- MgO3Si ilmenite: r2SCAN elastic constant C11 465 GPa, elastic constant C12 153 GPa, elastic constant C13 80.8 GPa, elastic constant C33 377 GPa, elastic constant C44 109 GPa, elastic constant C14 17.3 GPa [expt.: C11 457 GPa (single crystal, Brillouin spectroscopy at room conditions), C12 168 GPa (ilmenite, single crystal), C13 70 GPa (ilmenite structure, 298 K), C33 382 GPa (ilmenite, single crystal), C44 106 GPa (ilmenite, single crystal)]
- Ag2In4Y3 [C2/m]: r2SCAN elastic constant C46 -1.7 GPa
- SeS [C2]: r2SCAN+rVV10 elastic constant C46 0.0 GPa
- Au4Ba3Ga4 [Immm]: r2SCAN elastic constant C11 74.0 GPa, elastic constant C12 33.0 GPa, elastic constant C13 44.8 GPa, elastic constant C22 86.2 GPa, elastic constant C23 51.4 GPa, elastic constant C33 82.8 GPa
- CdCsNdTe3 [Cmcm]: r2SCAN+rVV10 elastic constant C11 48.3 GPa, elastic constant C12 13.0 GPa, elastic constant C13 9.6 GPa, elastic constant C22 24.7 GPa, elastic constant C23 9.2 GPa, elastic constant C33 60.4 GPa
- InLa3NiS7 [P6_3]: r2SCAN elastic constant C11 95.9 GPa, elastic constant C12 30.8 GPa, elastic constant C13 42.3 GPa, elastic constant C33 79.1 GPa, elastic constant C44 28.5 GPa
- KFe4HC13O13 [Cc]: r2SCAN+rVV10 elastic constant C46 1.1 GPa
- As2LaZn2 [P-3m1]: r2SCAN elastic constant C11 112 GPa, elastic constant C12 43.2 GPa, elastic constant C13 59.8 GPa, elastic constant C33 119 GPa, elastic constant C44 39.9 GPa, elastic constant C14 14.9 GPa
- Ca2LaAl9 [R-3m]: r2SCAN elastic constant C11 123 GPa, elastic constant C12 40.1 GPa, elastic constant C13 37.9 GPa, elastic constant C33 137 GPa, elastic constant C44 40.8 GPa, elastic constant C14 -7.8 GPa
- La2S5SnZn [Cmc2_1]: r2SCAN elastic constant C44 26.0 GPa, elastic constant C55 52.6 GPa, elastic constant C66 31.8 GPa
- BiNiO6Rh [P4_2nm]: r2SCAN+U and PBEsol+U elastic constant C11 202 GPa, elastic constant C12 154 GPa, elastic constant C13 133 GPa, elastic constant C33 369 GPa, elastic constant C44 81.5 GPa, elastic constant C66 158 GPa
- GeSc5Te5 [C2/m]: r2SCAN+rVV10 elastic constant C11 118 GPa, elastic constant C12 21.2 GPa, elastic constant C13 34.9 GPa, elastic constant C22 152 GPa, elastic constant C23 21.5 GPa, elastic constant C33 118 GPa
- (VO)2(SeO3)2·5H2O [C2/c]: r2SCAN+U+rVV10 elastic constant C11 66.3 GPa, elastic constant C12 22.2 GPa, elastic constant C13 29.2 GPa, elastic constant C22 99.8 GPa, elastic constant C23 22.5 GPa, elastic constant C33 44.0 GPa
- B3RhV [Cmcm]: r2SCAN elastic constant C44 203 GPa, elastic constant C55 170 GPa, elastic constant C66 161 GPa
- C4OsSc3 [Immm]: r2SCAN elastic constant C11 265 GPa, elastic constant C12 150 GPa, elastic constant C13 96.9 GPa, elastic constant C22 429 GPa, elastic constant C23 146 GPa, elastic constant C33 412 GPa
- C11H11N3O4 [P-1]: r2SCAN+rVV10 elastic constant C11 23.8 GPa, elastic constant C12 10.7 GPa, elastic constant C13 3.6 GPa, elastic constant C22 50.0 GPa, elastic constant C23 10.4 GPa, elastic constant C33 54.4 GPa
- CuIrO6Zn2 [P2_1/c]: r2SCAN elastic constant C44 56.2 GPa, elastic constant C55 75.4 GPa, elastic constant C66 87.9 GPa, elastic constant C15 17.7 GPa, elastic constant C25 9.8 GPa, elastic constant C35 2.3 GPa
- FeOsZn [P4/nmm]: r2SCAN elastic constant C11 403 GPa, elastic constant C12 46.2 GPa, elastic constant C13 116 GPa, elastic constant C33 211 GPa, elastic constant C44 95.4 GPa, elastic constant C66 92.3 GPa
- Pb2PdBr6 [P21/c]: r2SCAN+rVV10 elastic constant C46 2.6 GPa
- Sr3Ca3Ru4O14 [P1]: r2SCAN elastic constant C44 66.6 GPa, elastic constant C55 69.4 GPa, elastic constant C66 92.8 GPa, elastic constant C14 0.4 GPa, elastic constant C15 2.7 GPa, elastic constant C16 0.6 GPa
- AsCuO6Te [P-31c]: r2SCAN (remark: elastically unstable) elastic constant C11 230 GPa, elastic constant C12 139 GPa, elastic constant C13 43.7 GPa, elastic constant C33 119 GPa, elastic constant C44 1.3 GPa, elastic constant C15 -12.2 GPa
- BMgRh [P6_222]: r2SCAN elastic constant C11 285 GPa, elastic constant C12 110 GPa, elastic constant C13 96.9 GPa, elastic constant C33 377 GPa, elastic constant C44 62.6 GPa
- NiPt2W [Pmmm]: r2SCAN elastic constant C44 152 GPa, elastic constant C55 72.5 GPa, elastic constant C66 164 GPa
- NiPtZr [Cmcm]: r2SCAN elastic constant C44 34.3 GPa, elastic constant C55 117 GPa, elastic constant C66 86.3 GPa
- Zr2Fe2Ni5 [C2/m]: r2SCAN elastic constant C44 98.6 GPa, elastic constant C55 25.6 GPa, elastic constant C66 81.5 GPa, elastic constant C15 -11.4 GPa, elastic constant C25 19.7 GPa, elastic constant C35 -0.2 GPa
- Co2GaNb2Sb [I-42d]: r2SCAN elastic constant C11 323 GPa, elastic constant C12 106 GPa, elastic constant C13 105 GPa, elastic constant C33 319 GPa, elastic constant C44 86.1 GPa, elastic constant C66 87.7 GPa
- Al4Ga5 [I4/mmm]: r2SCAN (remark: elastically unstable) elastic constant C11 61.3 GPa, elastic constant C12 79.3 GPa, elastic constant C13 66.7 GPa, elastic constant C33 80.0 GPa, elastic constant C44 16.4 GPa, elastic constant C66 6.6 GPa
- Ba2AgAu3Zn4 [P-4m2]: r2SCAN elastic constant C11 92.7 GPa, elastic constant C12 39.7 GPa, elastic constant C13 56.8 GPa, elastic constant C33 74.1 GPa, elastic constant C44 20.6 GPa, elastic constant C66 4.7 GPa
- C12H24AgI3S6 [C2/m]: r2SCAN+rVV10 elastic constant C11 32.7 GPa, elastic constant C12 7.3 GPa, elastic constant C13 5.1 GPa, elastic constant C22 16.5 GPa, elastic constant C23 7.9 GPa, elastic constant C33 21.9 GPa
- V2FeB2 [Immm]: r2SCAN elastic constant C11 431 GPa, elastic constant C12 146 GPa, elastic constant C13 189 GPa, elastic constant C22 530 GPa, elastic constant C23 93.4 GPa, elastic constant C33 520 GPa
- NSc4Sn2 [I4/mmm]: r2SCAN elastic constant C11 177 GPa, elastic constant C12 41.8 GPa, elastic constant C13 47.6 GPa, elastic constant C33 173 GPa, elastic constant C44 27.8 GPa, elastic constant C66 72.4 GPa
- O6SbScTi [P-31c]: r2SCAN elastic constant C11 341 GPa, elastic constant C12 154 GPa, elastic constant C13 116 GPa, elastic constant C33 218 GPa, elastic constant C44 96.6 GPa, elastic constant C15 10.9 GPa